Calculated properties

r²SCAN gives GaZnHfMg (Pmmm) a Hf 5d contribution to N(E_F) in states per eV per Hf atom of 0.85, a Zn 3d contribution to N(E_F) in states per eV per Zn atom of 0.010, a Ga 4s contribution to N(E_F) in states per eV per Ga atom of 0.005 and a Ga 4p contribution to N(E_F) in states per eV per Ga atom of 0.14.
Experimentally, BeS (F-43m) has a band gap of 5.5 eV. HSE06 predicts that beryllium sulphide (P63mc) has a theoretical electronic band gap of 4.2 eV.
Experiment gives Ar (solid, Fm-3m) at ambient pressure an electron mass of 0.45 m_e (from Wannier series of CH3I impurity, impurity exciton spectra). sX-LDA predicts that fcc argon (Fm-3m) (under 3 GPa pressure) has an electron effective mass of 0.49 m₀.
HSE12 predicts that Fe2Pt (P-3m1) has a magnetic moment per atom of 2.4 μB/atom.
r2SCAN+rVV10 gives a CdHg2TeSe2(110) slab (Cmc21) (outermost layer HgTeSe, subsurface Cd) a surface formation energy of 0.3 J m-2.
r²SCAN gives lanthanum trifluoride (P63cm) a powder SHG coefficient of 0.05 pm/V, a maximum SHG coefficient d for parallel pump and harmonic polarizations of 0.05 pm/V and a Miller's delta of 0.009 pm/V.
PBEsol predicts that RhCuS2 (P-3m1) has a theoretical electronic band gap of 0.0 eV.
r²SCAN predicts that AlAuNb6 (Pm-3) (remark: metallic, and in good metals electrons carry most of the heat) has a Pugh's ductility index (B/G) of 2.81, a longitudinal sound velocity of 5.33 km s⁻¹, a transverse sound velocity of 2.62 km s⁻¹, a mean sound speed of 2.94 km s⁻¹, a Θ_D of 336 K and a minimal lattice thermal conductivity (k_min) of 0.87 W/(m K).
r²SCAN gives SnGaIn2Ca (Cmcm) a reflectivity at 450 nm of 79 %, a reflectivity at 550 nm of 81 %, a reflectivity at 633 nm of 80 % and a reflectivity at 650 nm of 80 %.
r²SCAN gives In3Ag2RhMg3 (P-62m) a modulus of rigidity of 31.5 GPa, a Young modulus of 82.9 GPa, a Poisson's ratio ν of 0.32, a density of 7.00 g/cm^3, a bulk modulus under hydrostatic loading of 73.4 GPa and a universal elastic anisotropy index of 0.18.
PBEsol predicts that MgCdS2 (I41/amd) has a volume of 19 Å³ per atom.
r²SCAN gives VSc2C2 (C2/c) a principal component of the electric field gradient at the vanadium site of -4.93 ×10²¹ V/m², an electric field gradient asymmetry η at the vanadium nucleus of 0.79, an absolute value of eQV_zz/h at the vanadium nucleus of 6.20 MHz, a highest ν_NQR(V) of 1.24 MHz, a principal component of the electric field gradient at the carbon site of 0.92 ×10²¹ V/m² and an electric field gradient asymmetry η at the carbon nucleus of 0.64.
HSE06+D3 gives InClBr2 (P1) a volume of 31 Å³ per atom.
PET-OMAD-S (machine-learned potential) gives a neutral In antisite on the Nb site in InNb2 (I4/mmm) (27-atom host supercell, Nb-rich regime) a formation energy of 0.3 eV.
r2SCAN+rVV10 with HSE06 band edges predicts that cubic MgS(100) grown on cubic MnS(100) has a valence band offset E_v(MgS) − E_v(MnS) of -0.995 eV and a conduction band offset E_c(MgS) − E_c(MnS) of 0.0197 eV.
r²SCAN gives lithium hexahydridoplatinate(IV) (Fm-3m) (+1.2% biaxial strain parallel to (001)) a frequency of the lowest Γ-point optical mode (negative values denote imaginary frequencies) of -73.01 1/cm, an average electronic part of the relative permittivity of 3.801, a zero-frequency electronic refractive index (directional average) of 1.950 and an optical birefringence (extraordinary minus ordinary) of 0.000.
r2SCAN shifted to the HSE06 gap predicts that TiSr4N4 (P-1) has a theoretical E_onset − E_g of 0.40 eV, a photon energy at which the direct absorption coefficient reaches 10 μm⁻¹ of 3.04 eV, an α_dir(589 nm) of 0.00 per μm and a photovoltaic efficiency limit of a 0.5 μm film from direct optical transitions of 12.9 %.
HSE06 gives IrLa31O48 (R-3) a formation enthalpy of -3.4 eV per atom.
HSE06 gives Ga2Ir2YMg (P-3m1) ((0001) biaxial strain, ε_∥ = +2%, ε_⊥ = 0) a DOS near E_F (about ±0.2 eV) of 0.177 states/eV per atom, an elastic strain energy of 15.28 meV per atom and an average in-plane normal stress (+ tensile, − compressive) of 6.590 GPa.
r2SCAN+rVV10 gives Al5As3Se3 (Cm) a compression modulus of 55 GPa.
r²SCAN predicts that YBiO4 (I41/a) has a principal component of the electric field gradient at the yttrium site of 0.44 ×10²¹ V/m², an electric field gradient asymmetry η at the yttrium nucleus of 0.00, a principal component of the electric field gradient at the bismuth site of 17.7 ×10²¹ V/m², an electric field gradient asymmetry η at the bismuth nucleus of 0.00, an absolute value of eQV_zz/h at the bismuth nucleus of 181 MHz and a highest ν_NQR(Bi) of 30.1 MHz.
In the lab, LuBO3 (R-3c) shows a volume of 11.31 Å³/atom (diffraction). PBE0 predicts that LuBO3 (P63/m) has a volume of 12 Å³ per atom.
G0W0 from r2SCAN predicts that Ag2ZnSnTe4 (I-4) has a G0W0 Fermi surface complexity factor for electrons of 0.9, a G₀W₀ conduction-band effective mass in the light-mass direction of 0.09 m₀, a maximum eigenvalue of the G0W0 electron effective mass tensor of 0.09 m₀, an assured electron Fermi-surface complexity factor N_v*K* at the G₀W₀ level of 0.9 and an assured conduction-band density of states effective mass in the G0W0 approximation of 0.08 m₀.
r²SCAN gives PtFe8Ta3 (R3m) a size of the spin moment per platinum atom with spin-orbit interaction included of 0.22 μB and a total spin magnetic moment with spin-orbit coupling of 16.54 μB per formula unit.